Calculated properties

monoclinic Au$_{2}$Sr$_{6}$NS [P2$_{1}$/c] / r2SCAN+rVV10 / D(E$_{F}$) with spin-orbit interaction 0.66 per eV per atom
orthorhombic InRbCsBr$_{3}$ [Cmmm] / r2SCAN+rVV10 / EFG V$_{zz}$ (Cs) 0.68 ×10²¹ V/m² / EFG asymmetry parameter η at the Cs site 0.82 / magnitude of the Cs quadrupole coupling constant 0.057 MHz / highest ν$_{NQR}$(Cs) 0.011 MHz / EFG V$_{zz}$ (Rb) -0.39 ×10²¹ V/m² / EFG asymmetry parameter η at the Rb site 0.86
fluorite zirconium(IV) oxide / PET-OMat-S (machine-learned potential) / isotropic aggregate V$_{P}$ 7.835 km s⁻¹ / v$_{t}$ (polycrystal) 4.136 km s⁻¹ / Debye temperature from elastic constants 615.9 K [lab value: ZrO2 (phase not stated): longitudinal speed of sound = 7020 m/s (ceramic, sample density 5.70 g/cm3), transverse speed of sound = 3660 m/s (ceramic, sample density 5.70 g/cm3)]
NaFeS3 [R-3], +1% biaxial strain in the (0001) plane / PET-MAD-S 1.6 (machine-learned potential) (remark: doubtful: it relaxed to a cell whose proportions differ from the given one's by over 8%) / V/N 18.8 Å^3/atom
In2Se3-oct/GeSe bilayer / r2SCAN+rVV10 (remark: unreliable, as it has next to no gap) / binding energy per unit area 18.0 meV/Å² / d$_{interlayer}$ 3.30 Å / interface dipole (ID) 0.639 eV
orthorhombic stannous selenide [Pnma], under +6.75% shear between [100] and [001] / rev-vdW-DF2 / electron effective mass m* 0.16 m₀
Li2AgF6 [P21/c] / HSE06 / theoretical band gap E$_{g}$ 2.22 eV
melt-quenched amorphous 62.6Al$_{2}$O$_{3}$-26.1SrO-11.3B$_{2}$O$_{3}$ (mol%) / r2SCAN (remark: a learned potential made the glass) / DC dielectric constant 7.861
monoclinic Sc$_{3}$CeS$_{6}$ [P2$_{1}$/m] / r2SCAN / energy above the convex hull 22 meV atom⁻¹ / cohesive energy 5.62 eV atom⁻¹ / crystal density 3.70 g/cm^3
tetragonal ordered Zr$_{0.5}$Ti$_{0.5}$Pd [P4/mmm], -1.5% equibiaxial strain in (001) / LAK / V/N 17.7 Å^3/atom
orthorhombic TaZn$_{2}$N$_{3}$ [Cmc2$_{1}$], start: r²SCAN / GW (G0W0@r2SCAN) / theoretical band gap E$_{g}$ 3.65 eV [lab value: TaZn2N3 (alloy, P63mc): band gap = 2.4 eV (film, UV-Vis absorption)]
hexagonal manganese monoarsenide / r2SCAN / theoretical band gap E$_{g}$ 0.00 eV [lab value: band gap = 0 eV (metallic, no gap)]
orthorhombic Ru$_{3}$Fe [Pmm2] / r2SCAN / net spin moment 0.00 Bohr magnetons per atom
triclinic C$_{19}$H$_{10}$AuClF$_{4}$NPS [P-1] / r2SCAN+rVV10 / theoretical direct band gap with SOC 3.16 eV
rhombohedral ordered Hg$_{0.5}$Zn$_{0.5}$Te [R3m] / r2SCAN+rVV10 / ab-plane hole mass 0.31 m₀ / c-axis hole mass m$_{h}$,c 1.2 m₀
amorphous Al$_{0.6}$Y$_{0.4}$O$_{1.5}$/GaAs / r2SCAN with hybrid band edges (remark: a learned potential made the glass; this method failed its lab check) / conduction band offset (CBO, Al$_{0.6}$Y$_{0.4}$O$_{1.5}$ relative to GaAs) 2.099 eV / valence band offset (VBO, barrier for holes) 3.305 eV
rhombohedral hexalithium uranate (Li$_{6}$UO$_{6}$) [R-3m] / r2SCAN / EFG V$_{zz}$ (Li) 0.144 ×10²¹ V/m² / EFG asymmetry parameter η at the Li site 0.05 / magnitude of the Li quadrupole coupling constant 0.139 MHz / highest ν$_{NQR}$(Li) 0.070 MHz / EFG V$_{zz}$ (U) 51.3 ×10²¹ V/m² / EFG asymmetry parameter η at the U site 0.00
tetragonal Zn$_{3}$Sr$_{5}$ [P4/mmm] / r2SCAN / energy above the convex hull 12 meV atom⁻¹ / cohesive energy 1.81 eV atom⁻¹ / crystal density 3.72 g/cm^3
tetragonal Al$_{2}$Ba$_{2}$O$_{5}$ [P4/mmm], under an applied pressure of 20 GPa / r2SCAN / bulk modulus 222 GPa
tetragonal Ta$_{3}$P [P4$_{2}$/n] / r2SCAN / Ta 5d electron count per atom (filled states) 4.1 / tantalum 5d band centre (filled states only, Fermi level at zero) -2.58 eV / P 3p electron count per atom (filled states) 3.6 / phosphorus 3p band centre (filled states only, Fermi level at zero) -5.46 eV
cubic Al$_{4}$Ir$_{4}$Sr$_{3}$ [I-43m] / r2SCAN / free-carrier plasma energy without interband screening 2.64 eV / ħω of the lowest plasmon 2.94 eV / spectral width of the transmission window above the plasmon 0.00 eV / localised surface plasmon Q factor (−ε$_{1}$/ε$_{2}$) for 633 nm light 0.50 / absorptance averaged over the solar spectrum in the opaque limit 43 % / visible transmittance T$_{vis}$ at a film thickness of 10 nm 43 %
hexagonal In$_{9}$Pd$_{2}$Ba [P6/mmm] / r2SCAN / DOS at the Fermi level 0.39 per eV per atom
Tb2NiAs2 [P63/mmc] / r2SCAN / DOS at the Fermi level 0.23 per eV per atom
monoclinic MnK$_{2}$P$_{2}$S$_{6}$ [P2$_{1}$/c] / r2SCAN+rVV10 / K-projected ⟨ω$_{ph}$⟩ 91 cm-1 / Mn-projected ⟨ω$_{ph}$⟩ 130 cm-1 / P-projected ⟨ω$_{ph}$⟩ 416 cm-1 / S-projected ⟨ω$_{ph}$⟩ 228 cm-1
hexagonal Ir$_{3}$Mn [P6$_{3}$/mmc] / r2SCAN / magnitude of the Mn quadrupole coupling constant 3.79 MHz / highest ν$_{NQR}$(Mn) 1.01 MHz
tetragonal Rb$_{2}$O$_{8}$IBr [I-4m2], under an applied pressure of 2.5 GPa / PBEsol / V/N 17.5 Å^3/atom
monoclinic Bi$_{4}$CaSrO$_{8}$ [Cm], +1.2% equibiaxial strain in (100) / r2SCAN+D3(BJ) / V/N 17.7 Å^3/atom
cubic zirconium trialuminide / r2SCAN (remark: metallic, and in good metals electrons carry most of the heat) / Pugh's ductility index (B/G) 1.52 / longitudinal speed of sound 7.06 km s⁻¹ / sound velocity v$_{T}$ (shear mode) 4.18 km s⁻¹ / average sound velocity 4.63 km s⁻¹ / characteristic Debye temperature Θ 536 K / minimal lattice thermal conductivity (k$_{min}$) 1.3 W/(m K) [lab value: ZrAl3 (I4/mmm): Debye temperature = 577 K (single crystal, 295 K, from elastic constants, ultrasonic velocities)]
rhombohedral Rb$_{2}$CsSbCl$_{6}$ [R3] / r2SCAN shifted to the HSE06 gap + SOC / static index of refraction (electronic only) 1.73 / ε$_{inf}$ 3.00 / refractive index at a wavelength of 589 nm 1.79 / birefringence in the long-wavelength limit 0.023 / double refraction for 589 nm light 0.025 / ν$_{d}$ 19
tetragonal NiPtIrTa [I-4m2] / PET-OMat-S (machine-learned potential) / minimum optical phonon frequency ω$_{min}$ at the Γ point (imaginary modes negative) 107.4 cm-1
SnSi4 [I41/amd] / PET-MAD-S 1.6 (machine-learned potential) / V/N 22.8 Å^3/atom
orthorhombic GaInSe$_{3}$ [Cmc2$_{1}$] / LDA / theoretical E$_{g}$^dir 0.858 eV